DFT results

| formula | space group | system | functional | remark | result | lab value |
|---|---|---|---|---|---|---|
| hcp Os | - | - | MACE-MPA-0 (machine-learned potential) | - | c44 260.5 GPa; Poisson's ratio νH in the Hill approximation 0.221; longitudinal sound velocity vl (polycrystalline) 6.103 km s⁻¹; polycrystalline shear wave velocity 3.651 km s⁻¹; θD^el 496.3 K | C44 270 GPa (single crystal), Poisson's ratio 0.25 (hcp, 298 K, annealed), longitudinal speed of sound 5750 m/s (polycrystal, 293 K), transverse speed of sound 3340 m/s (hcp), Debye temperature 500 K (0 K) |
| rock-salt CaSe | #225 | 2 GPa | DFT-PBEsol | - | c44 27.54 GPa; Poisson's ratio νH in the Hill approximation 0.242; longitudinal sound velocity vl (polycrystalline) 5.221 km s⁻¹; polycrystalline shear wave velocity 3.047 km s⁻¹; θD^el 347.0 K | - |
| In2PAs | R-3m | - | MACE-MPA-0 (machine-learned potential) | - | c44 37.04 GPa; Poisson's ratio νH in the Hill approximation 0.312; longitudinal sound velocity vl (polycrystalline) 4.207 km s⁻¹; polycrystalline shear wave velocity 2.201 km s⁻¹; θD^el 260.7 K | - |
| δ-WN | - | - | PET-OMAD-S (machine-learned potential) | - | c44 79.69 GPa; Poisson's ratio νH in the Hill approximation 0.351; longitudinal sound velocity vl (polycrystalline) 5.655 km s⁻¹; polycrystalline shear wave velocity 2.708 km s⁻¹; θD^el 419.3 K | - |
| Pd1 S1 | #131 | - | DFT-PBEsol | - | c44 12.71 GPa; Poisson's ratio νH in the Hill approximation 0.417; longitudinal sound velocity vl (polycrystalline) 4.770 km s⁻¹; polycrystalline shear wave velocity 1.796 km s⁻¹; θD^el 229.9 K | - |
| defect chalcopyrite HgAl2S4 | - | - | PET-MAD-S 1.6 (machine-learned potential) | - | c44 34.36 GPa; Poisson's ratio νH in the Hill approximation 0.269; longitudinal sound velocity vl (polycrystalline) 4.341 km s⁻¹; polycrystalline shear wave velocity 2.440 km s⁻¹; θD^el 285.2 K | - |
| In2 N4 Sc1 Y1 | #160 | - | PET-OMat-S+D3(BJ) (machine-learned potential) | - | c44 90.81 GPa; Poisson's ratio νH in the Hill approximation 0.251; longitudinal sound velocity vl (polycrystalline) 6.727 km s⁻¹; polycrystalline shear wave velocity 3.878 km s⁻¹; θD^el 548.8 K | - |
| Ca1 Cd2 Sb2 | #164 | - | DFT-PBEsol | - | c44 13.22 GPa; Poisson's ratio νH in the Hill approximation 0.314; longitudinal sound velocity vl (polycrystalline) 3.419 km s⁻¹; polycrystalline shear wave velocity 1.781 km s⁻¹; θD^el 195.5 K | - |
| Co2 Rh1 Ta1 | #123 | - | PET-OMAD-S (machine-learned potential) | - | c44 182.7 GPa; Poisson's ratio νH in the Hill approximation 0.257; longitudinal sound velocity vl (polycrystalline) 5.691 km s⁻¹; polycrystalline shear wave velocity 3.253 km s⁻¹; θD^el 463.8 K | - |
| Al2 As1 Sb1 | #160 | - | MACE-MPA-0+D3(BJ) (machine-learned potential) | - | c44 25.16 GPa | - |
| Al3 Ti1 | #69 | - | PET-OMAD-S (machine-learned potential) | - | c44 89.55 GPa; Poisson's ratio νH in the Hill approximation 0.177; longitudinal sound velocity vl (polycrystalline) 7.835 km s⁻¹; polycrystalline shear wave velocity 4.909 km s⁻¹; θD^el 644.2 K | Al3 Ti1 (I4/mmm): Poisson's ratio 0.196 (ultrasonic pulse echo), Debye temperature 681 K (single crystal, 295 K, from elastic constants, ultrasonic velocities) |
| Ga1 N2 Sc1 | #123 | - | DFT-PBEsol | - | c44 155.4 GPa | - |
| cubic InP | #216 | 2 GPa | DFT (LDA) | - | c44 45.76 GPa; Poisson's ratio νH in the Hill approximation 0.316; longitudinal sound velocity vl (polycrystalline) 4.991 km s⁻¹; polycrystalline shear wave velocity 2.591 km s⁻¹; θD^el 298.7 K | InP (F-43m) at ambient pressure: C44 46 GPa (single crystal, 298 K), Poisson's ratio 0.36, transverse speed of sound 3.08 km/s, Debye temperature 321 K; InP (zincblende, F-43m) at ambient pressure: longitudinal speed of sound 5.13 km/s (300 K) |
| ZrSiC2 | R3m | - | PET-OMat-S (machine-learned potential) | doubtful: the cell is unstable against strain in DFT | c44 22.48 GPa; Poisson's ratio νH in the Hill approximation 0.342; longitudinal sound velocity vl (polycrystalline) 7.156 km s⁻¹; polycrystalline shear wave velocity 3.509 km s⁻¹; θD^el 492.1 K | - |
| Co6 Mo1 Nb1 | #187 | - | MACE-MPA-0 (machine-learned potential) | - | c44 88.40 GPa; Poisson's ratio νH in the Hill approximation 0.301; longitudinal sound velocity vl (polycrystalline) 6.299 km s⁻¹; polycrystalline shear wave velocity 3.364 km s⁻¹; θD^el 490.3 K | - |
| CsCl-type TiFe | - | in the TiRe lattice | DFT (LDA) | - | c44 42.22 GPa; highest spin magnetic moment among all atomic sites 0.001 Bohr magnetons; Poisson's ratio νH in the Hill approximation 0.242; longitudinal sound velocity vl (polycrystalline) 5.527 km s⁻¹; polycrystalline shear wave velocity 3.226 km s⁻¹; θD^el 438.8 K | unstrained TiFe (B2 (CsCl type), Pm-3m): C44 74.9 GPa (ultrasonic resonance and velocity); unstrained TiFe (CsCl type, Pm-3m): Debye temperature 529 K (Mossbauer lattice temperature from 78-295 K slope, bare Fe atom mass assumed, 57Fe Mossbauer recoil-free fraction) |